Computed values

Within r²SCAN, perovskite-type Rh3ScB is found to have a bulk modulus of 214 GPa.
Within PW91, zinc-blende gallium phosphide (space group #216) is found to have a CBM effective mass of 0.32 m_e. Measurements on it find an electron mass of 0.254 m_e.
Within r²SCAN, BiNa6TeF (space group #63) is found to have an energy relative to competing phases of 41 meV per atom.
Within r²SCAN, HfVSb (space group I4/mmm) (wavelength: 480, thickness: 10) is found to have a chroma √(a*² + b*²) of 6, a solar absorptivity of a planar surface of 47 %, a daylight transmission through a film of thickness 10 nm of 26 % and a spectral width of the hyperbolic region of 0.00 eV.
AuV3N (space group #221) (double counting: fixed, kelvin: 600) was studied in PBEsol+DMFT at 600 K with a fixed double counting, where its magnetic-ion character at the poorer band edge in DMFT, set to 0 if gapless or if a wide band determines the gap equals 0.0 %.
Within r²SCAN, Ba11Sb4Se5 (space group #12) is found to have an atomic volume of 42.2 Å^3/atom.
tetragonal silver indium sulfide was studied in PET-OMAD-S (machine-learned potential), where its lowest q = 0 optical phonon frequency ν_opt (minus sign if imaginary) equals 34.48 cm-1.
Within GGA-PBEsol, 1T-palladium ditelluride is found to have a bulk modulus of 69 GPa. Experimentally, it has a bulk modulus of 59 GPa (trigonal layered CdI2-type, powder, 300 K, high-pressure XRD).
Zr6P2O (space group #12) was studied in r2SCAN+rVV10, where its atomic volume equals 17.6 Å^3/atom.
KGeTaS5 (space group P1) was studied in r2SCAN+rVV10, where its atomic volume equals 24.1 Å^3/atom.
Au3Ac3Sb4 (space group #220) was studied in r²SCAN, where its density equals 10.23 g/cm^3, its energy relative to competing phases equals -90 meV per atom and its cohesive energy per atom equals 4.18 eV/atom.
pyrochlore lutetium titanate was studied in LDA, where its theoretical Eg^dir equals 2.575 eV.
Within r²SCAN, Rb2Sn2O3 (space group Cmcm) is found to have a net spin moment of 0.00 Bohr magnetons per atom.
Within r2SCANh, melilite-type MgSr2Ge2O7 is found to have a heat of formation of -2.62 eV/atom.
Within r2SCAN+SOC, WMoHfC2 (space group #160) (remark: doubtful: it includes the strain energy of another functional's geometry) is found to have a heat of formation of -0.24 eV/atom.
MoVBr6 (space group #162) was studied in r2SCAN+rVV10 (remark: doubtful: it includes the strain energy of another functional's geometry), where its heat of formation equals -1.16 eV/atom.
Within revPBE, NiFeB2 (space group #26) ((1,1) superlattice) (remark: doubtful: the average over energy may be far from the value at the Fermi level itself, and can even change the other way) is found to have an electronic DOS in a window of about ±0.4 eV centered on the Fermi energy of 0.408 states/eV per atom.
Within phonons alone in r2SCAN, at 300 K, beta-ditantalum hydride (space group #21) is found to have a r2SCAN electron mean free path at 300 K of 9.1 nm.
Within PET-OMat-S (machine-learned potential), ordered Ta0.5Nb0.5C (space group #25) (using the TaNbN2 cell parameters) is found to have a lowest q = 0 optical phonon frequency ν_opt (minus sign if imaginary) of 117.8 cm-1.
Nb2O5 (niobium pentoxide) (space group #92) was studied in HSE06, where its theoretical minimum direct energy gap equals 4.43 eV. Experiment gives Nb2O5 (orthorhombic T-phase, Pbam) a band gap of 3.42 eV (powder, UV-vis spectroscopy).
Ta3HfO6 (space group #148) was studied in GGA-PBE, where its density equals 9.56 g/cm^3, its energy relative to competing phases equals -6 meV per atom and its cohesive energy per atom equals 7.59 eV/atom.
Within r²SCAN, CsCl-type AlIr (under an applied pressure of 8 GPa) is found to have a theoretical electronic band gap of 0.00 eV.
Within r2SCAN+rVV10, U2CsSe6 (space group #71) (remark: the magnetic order is undecided) is found to have a net spin moment of 0.42 Bohr magnetons per atom.
Mo2AcRbO8 (space group #82) was studied in GGA-PBEsol, where its theoretical electronic band gap equals 3.61 eV.